Simulation summary

| Formula | Space group | Case | Theory | Result | experiment |
|---|---|---|---|---|---|
| Y6Pd2Zn | Immm | - | DFT-r2SCAN | absorption of a small sphere in water (400 to 700 nm) 22 μm²/μm³; absorption of a small sphere in water (700 to 1350 nm) 5.5 μm²/μm³ | - |
| KUSe4 | C2/m | - | DFT-HSE06 | theoretical least direct gap 1.58 eV | - |
| m-LaVO4 | - | electrons as charge carriers | HSE06+SOC | highest power factor over relaxation time (300 K) 14 ×10¹⁰ W/(m K² s); highest power factor over relaxation time (600 K) 16 ×10¹⁰ W/(m K² s); highest power factor over relaxation time (900 K) 15 ×10¹⁰ W/(m K² s) | - |
| Mg4Nb2O9 | P63/m | - | DFT-r2SCAN | volume 11 Å³ per atom | Mg4Nb2O9 (P-3c1): volume 10.79 Å³/atom (diffraction) |